Computed values

- monoclinic TaNb2CO2 in Cm, +1% uniaxial deformation along [010]: DFT (PBE) cell volume per atom 11 Å3/atom
- lithium niobite (LiNbO2), at 8 GPa: DFT (PBEsol) relative volume change -4.528 %
- tetragonal KLiTe in P4/nmm, at 1 GPa: mBJ+SOC (remark: doubtful) orientationally averaged effective hole mass (harmonic average) 0.824 m₀
- t-ZrO2: DFT (PBE) cell volume per atom 12 Å3/atom; vs experiment: volume = 11.13 Å³/atom (diffraction)
- tetragonal Ti2Ag in I4/mmm, (001) in-plane biaxial strain of +3%: DFT (PBE) basal-plane ρλ 19.22 10⁻¹⁶ Ω m², ρλ along the c-axis 11.97 10⁻¹⁶ Ω m², E(ε) − E(0) 6.060 meV/atom, average in-plane stress (σxx + σyy)/2 (tensile > 0) 2.299 GPa
- beta-BeO: DFT (PBEsol) αK_T (PBEsol, 300 K) 2.73 MPa/K, absolute value of the mean linear thermal expansion coefficient at 300 K (PBEsol) 4.7 ppm/°C
- trigonal Pb2SSe in P3m1: DFT (PBEsol) lowest q = 0 optical phonon frequency ν_opt (minus sign if imaginary) 36.17 1/cm
- Ba2ZnCl6 in P-3: r²SCAN+rVV10 formation enthalpy -2.5 eV/atom
- hexagonal Ba2CuAsF2 in P6_3/mmc: the Wannier-Mott model (on r²SCAN's masses and permittivity) effective Bohr radius of the Mott-Wannier exciton 19.0 Å, Wannier-Mott exciton binding energy 0.064 eV
- B11 TiAg, (001) biaxial strain, ε∥ = +3%, ε⊥ = 0: DFT (PBEsol) mean nearest-neighbour (NN) spacing 2.870 Å, shortest Ag–neighbor distance in the first coordination shell 2.938 Å, maximum first-shell bond length around silver 2.953 Å
- cubic Ca4SO3 in Pm-3m: DFT (PBEsol) orientationally averaged effective hole mass (harmonic average) 0.681 m₀, polycrystalline shear modulus in the Voigt-Reuss-Hill approximation 63.31 GPa, E_Hill 153.7 GPa, Γ-point frequency of the computational cell's topmost phonon branch 450.9 1/cm, VRH Poisson's ratio 0.214, vL (polycrystal) 7.496 km s⁻¹
- orthorhombic BaHfSe3 in Pnma: DFT (r2SCAN) calculated energy gap 1.3 eV